| Element | Electron affinity (kJ/mol) |
|---|---|
| germanium (Ge) | 119 |
| silicon (Si) | 134 |
| terbium (Tb) | 13 |
| tungsten (W) | 79 |